Values from experiment

Researchers measured PuP (NaCl type, Fm-3m, 8 atoms per cell) and found that its cell volume is 181.2 Å³.
Researchers measured LaC2 (β, cubic, Fm-3m, Z = 4) and found that its cell volume is 216 Å³.
Researchers measured Ba8Bi4H2O (I4/mmm, Z = 2, X-ray diffraction) and found that its cell volume is 1034 Å³.
Researchers measured HgH4C4(NCl)2 (Imma, 52 atoms per cell, single crystal, single-crystal X-ray diffraction) and found that its cell volume is 702.1 Å³.
Researchers measured H5C6NO2 (P-1, Z = 2, 293 K, diffraction) and found that its cell volume is 275.4 Å³.
When SnS2O6F2 (P21/c, 44 atoms per cell, diffraction) is measured, the cell volume is 656.5 Å³.
Researchers measured Sr2NiMoO6 (I4/m, Z = 2, diffraction) and found that its cell volume is 243.1 Å³.
When H12OsN5Cl3O (I4mm, Z = 2, diffraction) is measured, the cell volume is 460.6 Å³.
When B4C (R-3m, hexagonal axes, Z = 9) is measured, the cell volume is 327.8 Å³.
When NaIO4 (H0_4 type, I41/a, 24 atoms per cell) is measured, the cell volume is 339.5 Å³.
When H5C2N2O (P-1, Z = 4, 295 K, diffraction) is measured, the cell volume is 350.8 Å³.
When CdH4C4N2Cl2 (C2/m, 26 atoms per cell, 295 K, diffraction) is measured, the cell volume is 332.3 Å³.
When YFeO3 (orthorhombic perovskite, Pnma, 20 atoms per cell, 300 K, Pnma setting, powder XRD) is measured, the cell volume is 224.6 Å³.
When Ba (bcc, Im-3m, 2 atoms per cell, 298 K) is measured, the cell volume is 128 Å³.
Researchers measured RbH2C3BrO3 (P21/c, 40 atoms per cell, 293 K, diffraction) and found that its cell volume is 577.5 Å³.
When TaVO5 (Pnma, Z = 4, diffraction) is measured, the cell volume is 453.2 Å³.
When C9H8N2O2S (P21, Z = 2, 160 K, diffraction) is measured, the cell volume is 470.3 Å³.
When HgTb (CsCl type, Pm-3m, Z = 1, 298 K) is measured, the cell volume is 49.75 Å³.
When CuBr (γ, zincblende, F-43m, Z = 4, 293 K) is measured, the cell volume is 183.2 Å³.
When ZnH4C3N4O2 (Pbca, Z = 8, 190 K, diffraction) is measured, the cell volume is 1196 Å³.
When NaTbTe2 (alpha-NaFeO2 type, rhombohedral, R-3m, hexagonal axes, 12 atoms per cell, 300 K, synchrotron powder XRD) is measured, the cell volume is 378.3 Å³.
Researchers measured TbAl3 (R-3m, hexagonal axes, 60 atoms per cell) and found that its cell volume is 1157 Å³.
Researchers measured Li3HSe (cubic antiperovskite, Pm-3m, 5 atoms per cell, 300 K, powder XRD) and found that its cell volume is 62.78 Å³.
Researchers measured Mn2P (C22, P-62m, Z = 3) and found that its cell volume is 109.4 Å³.
When V2O3 (R-3c, hexagonal axes, Z = 6, diffraction) is measured, the cell volume is 295.9 Å³.
Researchers measured Nb2Bi2PbO9 (I4/mmm, 28 atoms per cell, diffraction) and found that its cell volume is 385.8 Å³.
When DyCo3B2 (P6/mmm, Z = 1, diffraction) is measured, the cell volume is 66.76 Å³.
Researchers measured Cs2HgBr4 (P21/c, 28 atoms per cell, 213 K, diffraction) and found that its cell volume is 1120 Å³.
When RbNaMgP2O7 (Pna21, Z = 4, 298 K, diffraction) is measured, the cell volume is 722.7 Å³.
When Cs2CoBr4 (orthorhombic, Pnma, 28 atoms per cell, single crystal, 0.1 K, neutron diffraction) is measured, the cell volume is 1022 Å³.
Researchers measured Ca3Hg2 (U3Si2 type, P4/mbm, 10 atoms per cell) and found that its cell volume is 301.5 Å³.
Researchers measured K2O (cF12, Fm-3m, Z = 4) and found that its cell volume is 268.3 Å³.